Simulation summary

SevenNet-l3i5 (machine-learned potential) predicts that Li2SrPbSb2 (space group P-3m1) has a Hill-averaged shear modulus GH of 11.71 GPa, a Hill-averaged Young's modulus of 30.97 GPa, a single-crystal elastic constant C11 of 52.69 GPa, a single-crystal elastic constant C12 of 23.97 GPa, a single-crystal elastic constant C13 of 21.12 GPa and a single-crystal elastic constant C33 of 32.63 GPa. r²SCAN+U predicts that GeVF₄ (space group Pmn2₁) has an electron density-of-states effective mass of 1.1 m_e, a conduction band effective density of states Nc at room temperature of 2.8e+19 cm⁻³, a ΔE to next CB (same spin) of 0.00 eV, an opposite-spin CB edge relative to the overall CB minimum of 0.22 eV, a valence-band hole effective mass of 15 m_e and a mdh* of 9.4 m_e. GFN1-xTB (tight binding) gives InAl₃BP₅ (space group R3m) a lowest q = 0 optical phonon frequency ν_opt (minus sign if imaginary) of 41.69 cm^-1. revPBE+D3 gives indium(III) chloride (space group C2/m) a lattice parameter a of 6.439 Å, a unit-cell edge length b of 11.142 Å, a c lattice constant of 6.283 Å and a β of 109.63 degrees. Measurements on it find a = 6.415, b = 11.09, c = 6.292 Å (229.99 K, X-ray diffraction, on the paper's own axes). r²SCAN with HSE06 band edges gives the GaN (000-1)–CrGe interface (remark: this method failed its lab check) a barrier height ΦBn of 0.38 eV and a barrier height ΦBp of 2.78 eV. PET-OMat-S (machine-learned potential) gives fergusonite lutetium tantalate (space group C2/c) (under biaxial strain of +2% in the (100) plane, other dimensions fixed) a ΔE vs. the undeformed cell of 10.68 meV atom⁻¹ and a mean in-plane stress σ∥ (positive = tensile) of 6.662 GPa. HSE06 hybrid DFT gives Cu2RuSiSe4 (space group I-42m) a calculated band gap of 0.97 eV. PBE+D3 predicts that indium fluoride (space group R-3c) has a cell volume per atom of 15.1 A^3/atom. In the lab, it shows a volume of 15.19 Å³/atom (diffraction). r²SCAN+U predicts that a neutral O vacancy in Ba2CoSi2O7 (space group P-421m) (site 8f at 0.08 0.2 0.82, O-rich) has a defect formation energy of 5.91 eV. r²SCAN+U gives Na₂NiNpO₆ (space group I4/mmm) an electron density-of-states effective mass of 2.9 m_e, a conduction band effective density of states Nc at room temperature of 1.2e+20 cm⁻³, a ΔE to next CB (same spin) of 0.18 eV, an opposite-spin CB edge relative to the overall CB minimum of 0.36 eV, a valence-band hole effective mass of 1.8 m_e and a mdh* of 3.2 m_e. MACE-MPA-0 (machine-learned potential) gives CaTlO3 (space group Pm-3m) a polycrystalline P-wave velocity of 4.583 km/s, a transverse wave speed cT in a polycrystalline solid of 2.082 km/s and a θD from elastic constants of 281.1 K. DFT (PBEsol) predicts that Cr₅Te (space group Cmmm) (8 GPa) (remark: without LO-TO splitting) has a highest-frequency Γ mode without LO–TO splitting of 345 cm^-1. r2SCAN meta-GGA predicts that the neutral N interstitial in Zr₃IrRh₂Zn₃ (space group P31m) (27-atom host supercell) has a D(E) averaged from about 0.4 eV below to about 0.4 eV above EF of 0.628 states/eV per atom. r2SCAN meta-GGA gives Ce₂YN₃ (space group Immm) a net magnetization of 0.16 T and a P(EF) of 70 %. r2SCAN meta-GGA predicts that C15 YIr2 (space group Fd-3m) has an ε′(633 nm) of -6.8 and an Im(ε) at 633 nm of 39. r2SCAN meta-GGA predicts that molybdenum digermanide (space group P6₂22) has a lightness in the CIE L*a*b* color space of 80, a CIELAB a* of -2, a b* (CIELAB color) of 3 and a C* value in CIELAB color space of 4. r2SCAN meta-GGA predicts that La2Pt4GaGe3 (space group P-4m2) has an unscreened free-carrier plasma energy ħω_p of 4.22 eV, a lowest bare plasma energy over all polarisations of 2.20 eV, a position of the lowest plasmon resonance of 13.99 eV, a quasi-static Q_LSPR (−ε1/ε2) at 633 nm of 0.27, an absorptance averaged over the solar spectrum in the opaque limit of 42 % and a VLT (10 nm film) of 39 %. r²SCAN+rVV10 with HSE06 band edges predicts that Pm-3m ScAl3(100) on P31c Ge3N4(10-10), fit 2 (remark: this method failed a lab check: a barrier's change between two metals on one substrate) has a barrier height ΦBn of 1.51 eV and a barrier height ΦBp of 2.32 eV. r2SCAN meta-GGA gives rhombohedral B4C (space group R-3m) an isochoric specific heat capacity (298 K) of 0.926 kJ/(kg K). r²SCAN+rVV10 gives amorphous La58Sr42 oxide (remark: a learned potential made the glass) a dens. of 5.41 g/cm³. r²SCAN+U predicts that Li₂CrVO₄ (space group C2/m) has an isochoric specific heat capacity (298 K) of 0.822 kJ/(kg K). r²SCAN+U gives PbPuF₆ (space group R-3m) a 6s orbital population per Pb atom (occupied states) of 1.9, a band center ε_6s − E_VBM of occupied Pb states of -4.95 eV, a 6p orbital population per Pb atom (occupied states) of 0.6, a band center ε_6p − E_VBM of occupied Pb states of -4.39 eV, a 6d orbital population per Pu atom (occupied states) of 1.1 and a band center ε_6d − E_VBM of occupied Pu states of -3.97 eV. r2SCAN meta-GGA predicts that Ca₂Cu₃AgSb₄ (space group P-4m2) has a mass per unit volume of 6.42 g/cm³. PBEsol+U predicts that CeCuSi (space group P6₃/mmc) has a net spin moment of 0.29 Bohr magnetons per atom. Experimentally, it has a saturation moment per atom of 0.4 μB (powder, 4.2 K, magnetization to 35 T extrapolated to zero field).